With r2SCAN meta-GGA, we obtain for orthorhombic Y4CuTe4 [#62] a K0 of 57 GPa.

With r2SCAN meta-GGA, we obtain for LaNb2Ga2 [I4/mmm] a K0 of 104 GPa.

In experiments on CaCuO2 (P4/mmm), the bulk modulus is 96 GPa. Calculations on infinite-layer CaCuO2 with r2SCAN meta-GGA yield a K0 of 138 GPa.

With r2SCAN meta-GGA, we obtain for tetragonal NiPd2Pt2 [#123] a K0 of 218 GPa.

Calculations on rhombohedral BaGa2PbO6 [#148] with SevenNet-0 (machine-learned potential) yield a K0 of 88 GPa.

Calculations on orthorhombic ZrGe2 [#70] with r2SCAN meta-GGA yield a K0 of 119 GPa.

With r2SCAN meta-GGA, we obtain for Sr3RuO6 [R-3] a K0 of 98 GPa.

With r2SCAN meta-GGA, we obtain for monoclinic Zr2TiC2 [#12] a K0 of 174 GPa.

With DFT (PBEsol), we obtain for orthorhombic LuFeC2 [#38] a K0 of 185 GPa.

Experiment gives KI (Fm-3m) a bulk modulus of 12.15 GPa (295 K, adiabatic). Calculations on KI [Fm-3m] with RPBE yield a K0 of 8 GPa.

With r2SCAN+rVV10, we obtain for orthorhombic BaTeS3 [#33] a K0 of 30 GPa.

Calculations on monoclinic Ba3Sn2P4 [#14] with r2SCAN+rVV10 yield a K0 of 43 GPa.

With HSE03, we obtain for cubic PdMgSn [#216] a K0 of 83 GPa.

Calculations on rhombohedral Ti2Mo2C3 [#166] with r2SCAN meta-GGA yield a K0 of 276 GPa.

Calculations on Ag2Sb2TeSe [P21/c] (2 + 2 superlattice) with PET-OMat-S (machine-learned potential) yield a K0 of 33 GPa.

Calculations on hexagonal Ti2NiP2 [#194] with r2SCAN meta-GGA yield a K0 of 166 GPa.